crystal	symmetry	theory	result	experiment
CoFeS4	P2/m	DFT-r2SCAN	magnetic polarization J 0.14 T; spin polarisation P(E$_F$) 100 %	-
Cs₃UF₆	#12	r²SCAN+U	magnetic polarization J 0.14 T	-
Rh2NiGa	P4/mmm	DFT-r2SCAN	magnetic polarization J 0.42 T; spin polarisation P(E$_F$) -50 %	-
AgCrTaS$_4$	Imma, orthorhombic	DFT-r2SCAN	magnetic polarization J 0.29 T; spin polarisation P(E$_F$) 49 %	-
Egyptian blue (CaCuSi$_4$O$_{10}$)	-	DFT-r2SCAN	magnetic polarization J 0.058 T	-
Ba$_2$RhN	P4/mmm, tetragonal	r²SCAN+rVV10	magnetic polarization J 0.047 T; spin polarisation P(E$_F$) -24 %	-
Y3Fe7Co2	R-3m	DFT-r2SCAN	magnetic polarization J 1.14 T; spin polarisation P(E$_F$) -51 %	-
Y$_2$Sn	P$\bar{6}$2m, hexagonal	DFT-r2SCAN	magnetic polarization J 0.26 T; spin polarisation P(E$_F$) 81 %	-
TiMnB	P$\bar{6}$2m, hexagonal	DFT-r2SCAN	magnetic polarization J 0.59 T; spin polarisation P(E$_F$) 9 %	-
FeInNpO$_6$	P4$_2$nm, tetragonal	r²SCAN+U	magnetic polarization J 0.62 T	-
Cr$_2$RhIr$_5$	Amm2, orthorhombic	DFT-r2SCAN	magnetic polarization J 0.21 T; spin polarisation P(E$_F$) 34 %	-
Mg$_{30}$CoAlO$_{32}$	P4/mmm, tetragonal	r²SCAN+U	magnetic polarization J 0.039 T	-
Mn4Co8Ga3Ge	R-3m	DFT-r2SCAN	magnetic polarization J 1.15 T; spin polarisation P(E$_F$) 40 %	-
V13Fe3	Amm2	DFT-r2SCAN	magnetic polarization J 0.057 T; spin polarisation P(E$_F$) -29 %	-
CaCu5-type EuCu$_5$	-	DFT-r2SCAN	magnetic polarization J 0.93 T; spin polarisation P(E$_F$) 22 %	saturation moment per atom 1.167 μB (single crystal, 2 K, saturation magnetisation)
Li₄UF₈	#62	r²SCAN+U	magnetic polarization J 0.17 T	-
C$_{12}$H$_{32}$CuF$_2$N$_4$O$_4$	P$\bar{1}$, triclinic	r²SCAN+rVV10	magnetic polarization J 0.028 T	-
PbEuI$_4$	P2/m, monoclinic	r²SCAN+rVV10	magnetic polarization J 0.32 T	-
Y12Co6Cu	Im-3	DFT-r2SCAN	magnetic polarization J 0.066 T; spin polarisation P(E$_F$) 1 %	-
Lu2Co17	P63/mmc	DFT-r2SCAN	magnetic polarization J 1.42 T; spin polarisation P(E$_F$) -65 %	saturation magnetisation 1.27 T (298 K)
Rb$_2$K$_3$WO$_6$	C2/m, monoclinic	DFT-r2SCAN	magnetic polarization J 0.053 T; spin polarisation P(E$_F$) -100 %	-
UP₂O₇	#1	r²SCAN+U	magnetic polarization J 0.070 T	-
CsSrMnS$_4$	P2$_1$/m, monoclinic	r²SCAN+rVV10	magnetic polarization J 0.12 T	-
La$_3$Si$_4$	Immm, orthorhombic	DFT-r2SCAN	magnetic polarization J 0.042 T; spin polarisation P(E$_F$) -23 %	-